Simulation summary

1. tetragonal GaInN2 in I-42d, #122, conduction electrons: r2SCAN + SOC (remark: The undoped crystal's own electrons and holes change the coefficient by 10 μV/K or more up to 10¹⁸ per cm³ at 900 K, and the second set's often at heavier doping and lower temperature too. Those values hang on the gap, and on giving electrons and holes the same relaxation time. r2SCAN usually makes a gap too narrow. HSE06 gives these bands a gap of 1.50 eV) Seebeck coefficient S at T = 900 K and doping concentration 1e+18 cm⁻³ -326 μV K⁻¹, Seebeck coefficient S at T = 900 K and doping concentration 1e+19 cm⁻³ -167 μV K⁻¹
2. monoclinic Ni4RuCo3Si4 in Cm, #8: HSE06 (remark: doubtful: the cells may be in different spin or electronic states, so their differences needn't come from the stated change) electronic density of states near the Fermi level (within about 0.4 eV) 0.211 states/eV per atom
3. Mo(110) on a Nb2O5(110) substrate: r2SCAN+rVV10 separation between the metal and substrate slabs 1.38 Å
4. pyrite titania: HSE06 V/N 9 Å³ per atom; vs expt.: TiO2 (P42/mnm): volume 10.39 Å³/atom (diffraction)
5. tetragonal PtBaSi3 in I4mm, #107: HSE06 V/N 19 Å³ per atom
6. Hf3ZrFe4 in P4/mmm: r2SCAN V/N 15 Å³ per atom
7. Fe2Si in P-3m1: r2SCAN V/N 11 Å³ per atom
8. PdAg2 in Pnma, neutral Ag vacancy (site 2 of 2), 36-atom cell: LDA electronic density of states near the Fermi level (within about 0.4 eV) 0.385 states/eV per atom